First-principles data

r2SCAN run on Rb2Cd2O3 (space group P2_1/c) finished: E_form = -1.26 eV per atom
r2SCAN+D3(BJ) run on Sn3S2Se4 (space group C2/m), freestanding sheet, 2-layer-thick film finished: cleavage energy E_cl = 0.30 J/m²
r2SCAN run on KTa3O5F6 (space group R32) finished: calculated energy band gap = 4.39 eV
GW (G0W0 from PBE) run on cubic BaTiO3 (space group Pm-3m) finished: calculated energy band gap = 3.04 eV [observed: band gap 3.41 eV (thermal gap from high-temperature equilibrium conductivity (above 600 C), conductivity minimum vs PO2)]
PBEsol run on bcc Li, initial structure: I-43d finished: cell volume per atom = 20.1 Å3/atom [observed: volume 21.61 Å³/atom (293 K, diffraction)]
r2SCAN+U run on Ni5O8 (space group C2/m) finished: D_calc = 5.69 g/cm3, energy relative to the most stable decomposition products = 84 meV/atom
DD-r2SCANH run on fluoborite (Mg3(BO3)F3) finished: calculated energy band gap = 10.54 eV
HSE06 run on 6R-PbI2, freestanding sheet, 2-layer-thick film finished: calculated min. direct gap = 3.224 eV [observed: PbI2 (P63mc): optical gap 2.58 eV (nanostructure, 3 layers, 3 nm, 4 K, exciton photoluminescence peak wavelength)]
r2SCAN+U run on Fe2CrO4 (space group P-4m2) finished: D_calc = 5.02 g/cm3, energy relative to the most stable decomposition products = 10 meV/atom
r2SCAN run on ZnMoN2 (space group P6_3mc) finished: D_calc = 7.50 g/cm3, energy relative to the most stable decomposition products = 17 meV/atom
LDA run on Mo, (001) film, about 8 Å thick, with Au for the outermost Mo finished: DOS within ~0.2 eV of E_F = 0.951 states/eV per atom
PBEsol run on W2Nb (space group P-3m1) finished: DOS within ~0.2 eV of E_F = 0.442 states/eV per atom, Fermi-surface average of v_F = 8.053 10⁵ m/s, orientationally averaged unscreened plasma frequency = 7.794 eV, ω_p (basal plane) = 7.824 eV, intraband plasma frequency ω_p (E ∥ c) = 7.732 eV, mean ρ_0 × λ over crystal directions = 7.869 10⁻¹⁶ Ω m²